HSE06 run on low cristobalite (SiO2), (001) surface plane, 8.8-Å-thick slab finished: computed minimum direct energy gap = 5.476 eV; vs experimental value: bulk SiO2 (P42/mnm): optical gap = 8.75 eV (single crystal, 290 K, optical absorption threshold)
HSE06 run on RhF2 (P21/c) finished: computed lowest direct bandgap = 2.65 eV
MACE-MPA-0 (machine-learned potential) run on Ru3P2 (P-3m1) (remark: without LO-TO splitting) finished: maximum zone-center phonon frequency (no LO-TO splitting) = 372 cm^-1
r²SCAN run on HfPdPt (P-3m1) finished: computed band-gap energy = 0.00 eV